First-principles data

Experiment gives NaOH (P21/m) a volume of 10.98 Å³/atom (diffraction). We ran SevenNet-l3i5 (machine-learned potential) on NaOH (caustic soda) (R3m) and found that its volume per atom is 11 Å3/atom.
When TaNi2Cu (I-4m2) is calculated with r²SCAN+rVV10, the volume per atom is 12 Å3/atom.
We ran HISS on MgSc3Pt2 (P4/mmm) and found that its volume per atom is 19 Å3/atom.
When Cd2InAsS2 (Cmc21) is calculated with HSE06, the volume per atom is 27 Å3/atom.
We ran PET-MAD-S 1.6 (machine-learned potential) on M-fergusonite lutetium orthoniobate (ε_biax = +2% in the (001) plane) and found that its volume per atom is 12 Å3/atom.
We ran N12 on Ca2AuP (R3m) and found that its volume per atom is 26 Å3/atom.
When Cu3Ag2Zn (Cmmm) is calculated with MACE-MPA-0 (machine-learned potential) (remark: doubtful: it relaxed to a cell whose proportions differ from the given one's by over 8%), the volume per atom is 14 Å3/atom.
When TaCu5Zn4 (P4/mmm) is calculated with r2SCAN, the volume per atom is 13 Å3/atom.